{"compound": "V₂Co₂Pd", "space_group": "No. 127", "method": "r²SCAN with spin–orbit coupling", "MAE density [MJ/m³]": 0.28, "E_MCA [meV per magnetic atom]": 0.053}
{"compound": "Zr₆AgAu", "space_group": "No. 200", "method": "r²SCAN", "plasma energy [eV]": 3.68, "Fermi-surface rms average of v_F [×10⁵ m/s]": 3.07, "λ × ρ_0 [×10⁻¹⁶ Ω m²]": 12.6}
{"compound": "La₂Au₃Ga", "space_group": "No. 44", "method": "r²SCAN", "EFG V_zz (Ga) [×10²¹ V/m²]": 9.39, "EFG asymmetry parameter η at the Ga site": 0.37, "magnitude of C_Q(Ga) [MHz]": 38.8, "Ga NQR frequency ν_NQR (highest line) [MHz]": 19.9}
{"compound": "Ba₂LuNbO₆", "space_group": "No. 225", "method": "r²SCAN", "O NQR frequency ν_NQR (highest line) [MHz]": 0.106}
{"compound": "Ga₂GeSbAs", "space_group": "No. 44", "method": "r²SCAN+rVV10", "formation energy per atom [eV per atom]": -0.22}
{"compound": "Na₅InO₄", "space_group": "No. 61", "method": "r²SCAN", "convex hull distance ΔE_hull [meV/atom]": 0.0, "cohesive energy [eV per atom]": 3.48, "D_calc [g/cm3]": 3.24}
{"compound": "Ba₈RhPtAg₂", "space_group": "No. 10", "method": "r²SCAN+SOC", "average DOS within approximately ±0.4 eV of the Fermi level [states/eV per atom]": 0.624}
{"compound": "SrCl₄", "space_group": "No. 2", "method": "MACE-MPA-0 (machine-learned potential)", "Hill-averaged shear modulus G_H [GPa]": 6.59, "Young's modulus E in the Hill approximation [GPa]": 17.20, "Voigt-Reuss-Hill Poisson ratio ν_VRH": 0.306, "longitudinal wave velocity of the polycrystalline aggregate [km/s]": 3.200, "transverse sound velocity v_t of the polycrystalline aggregate [km/s]": 1.692, "Debye characteristic temperature from elastic data [K]": 175.3}
{"compound": "PtInSi", "space_group": "P4/nmm", "method": "TM", "computed band gap [eV]": 0.00}
{"compound": "rocksalt titanium monocarbide", "method": "r²SCAN", "formation energy per atom [eV per atom]": -0.98, "experimental value": "formation enthalpy -184.5 kJ/mol, or -0.95618 eV/atom (298.15 K)"}
{"compound": "La₃InTe₆", "space_group": "No. 2", "method": "r²SCAN+rVV10", "modulus of elasticity in shear [GPa]": 21, "modulus of elasticity in tension [GPa]": 54}
{"compound": "MnIr₃Al₂", "space_group": "No. 123", "method": "MACE-MPA-0 (machine-learned potential)", "remark": "not the ground state", "lowest optical-branch frequency at the BZ center (negative for an imaginary mode) [cm-1]": 89.45}
{"compound": "LiSmPd₂P₂", "space_group": "No. 164", "system": "-2.4% uniaxial strain along [1-100]", "method": "PBEsol", "mean transverse strain ε_trans [%]": 0.881}
{"compound": "CoNiPt", "space_group": "No. 11", "method": "r²SCAN", "net magnetic moment μ [Bohr magnetons per atom]": 1.04}
{"compound": "Y₆As₂P₃Se", "space_group": "No. 12", "method": "r²SCAN", "real part ε_1 of the complex permittivity for 633 nm light": 9.7, "optical dielectric constant (imaginary part, 633 nm)": 7.3}
{"compound": "Eu₂Au₂Sn₅", "space_group": "No. 11", "method": "r²SCAN", "atomic volume [Å³/atom]": 25.4, "experimental value": "volume 25.04 Å³/atom (diffraction)"}
{"compound": "C₇H₅BrO₂", "space_group": "No. 14", "method": "r²SCAN+rVV10", "hole effective mass along a direction 2° from [101̄] [m_e]": 4.2, "m_h* along b [m_e]": 8.7, "hole mass 21° off the bc-plane normal [m_e]": 15}
{"compound": "ordered Mg₀.₅Zn₀.₅MnO₃", "space_group": "No. 146", "method": "r²SCAN+U", "DOS effective mass m_d* of the conduction band [m_e]": 6.1, "effective conduction band density of states (300 K) [cm^-3]": 3.8e+20, "spacing of the two lowest conduction bands in the spin channel of the CBM [eV]": 0.18, "absolute energy difference between the majority- and minority-spin conduction band edges [eV]": 0.70, "hole effective mass [m_e]": 3.9, "hole density-of-states effective mass [m_e]": 7.8}
{"compound": "DyCu2BS4", "space_group": "P3121", "system": "(10-14) surface", "method": "r²SCAN", "surface formation energy [J/m2]": 0.52}
{"compound": "Ca₂Mg₅Pt₃", "space_group": "No. 36", "method": "r²SCAN", "closest Mg–Pt contact distance [Å]": 2.65, "closest Ca–Pt contact distance [Å]": 2.91}
{"compound": "magnesia", "system": "Zr dopant on a Mg site", "method": "r²SCAN with HSE06 band edges", "emission linewidth at 300 K for hole capture by the +1 charge state [eV]": 0.79}
{"compound": "Ta3Pt2", "space_group": "Fmmm", "method": "r²SCAN", "atomic volume [Å³/atom]": 17.0}
{"compound": "KCdIrH6", "space_group": "F-43m", "method": "BLYP+D3(BJ)+SOC", "electron effective mass m* [m_e]": 1.14}
{"compound": "NaInSe₂", "space_group": "No. 122", "method": "r²SCAN+rVV10", "modulus of elasticity in shear [GPa]": 6, "modulus of elasticity in tension [GPa]": 18}